Computed values

Mg₃Ir₂Si [Fd-3m, no. 227] was studied in r2SCAN meta-GGA, where its unscreened Drude plasma frequency ħω_p equals 2.89 eV, its lowest bulk plasmon energy equals 19.39 eV, its solar absorptance of an opaque sample equals 48 %, its VLT (10 nm film) equals 25 % and its average interband dielectric loss factor ε″ over the 800–2500 nm band equals 26.
InGa₅Al₂O₁₂ [P1, no. 1] was studied in r2SCAN meta-GGA (remark: doubtful: the cell isn't fully relaxed), where its electron effective mass m* equals 0.28 m0.
Experimentally, Fe3Pt (Pm-3m) has a volume of 14.49 Å³/atom (diffraction). Within AM05, L12-ordered Fe₃Pt is found to have an average volume per atom of 12 Å³/atom.
Within r2SCAN meta-GGA, Nb2RuIr5 [Pbam] is found to have a per-atom electron population of the occupied Nb(4d) states of 4.1, an occupied Nb 4d band center relative to the Fermi level of -3.51 eV, a per-atom electron population of the occupied Ru(4d) states of 7.2, an occupied Ru 4d band center relative to the Fermi level of -2.73 eV, a per-atom electron population of the occupied Ir(5d) states of 7.8 and an occupied Ir 5d band center relative to the Fermi level of -3.47 eV.
Within DFT-LDA, MgAlIn₂ [I-4m2, no. 119] ((001) plane strained biaxially by +3%) (remark: doubtful) is found to have a strain energy of 5.890 meV/atom.
Experiment gives Ca2Mg5Si8O22(OH)2 (C2/m) a volume of 11.03 Å³/atom (diffraction). Ca2Mg5Si8O22(OH)2 [C2/m] was studied in r²SCAN0, where its average volume per atom equals 11 Å³/atom.
Na(NH3)I [P21/m] was studied in HSE06 hybrid DFT, where its calculated lowest direct bandgap equals 4.61 eV, its calculated Eg (with SOC) equals 4.40 eV and its calculated minimum direct band gap with spin-orbit coupling equals 4.40 eV.
Within r²SCAN+SOC, holes in Ba4ZrO6 [R-3c] is found to have a peak τ-scaled power factor σS²/τ at 300 K of 5.1 ×10¹⁰ W/(m K² s), a peak τ-scaled power factor σS²/τ at 600 K of 10 ×10¹⁰ W/(m K² s) and a peak τ-scaled power factor σS²/τ at 900 K of 13 ×10¹⁰ W/(m K² s).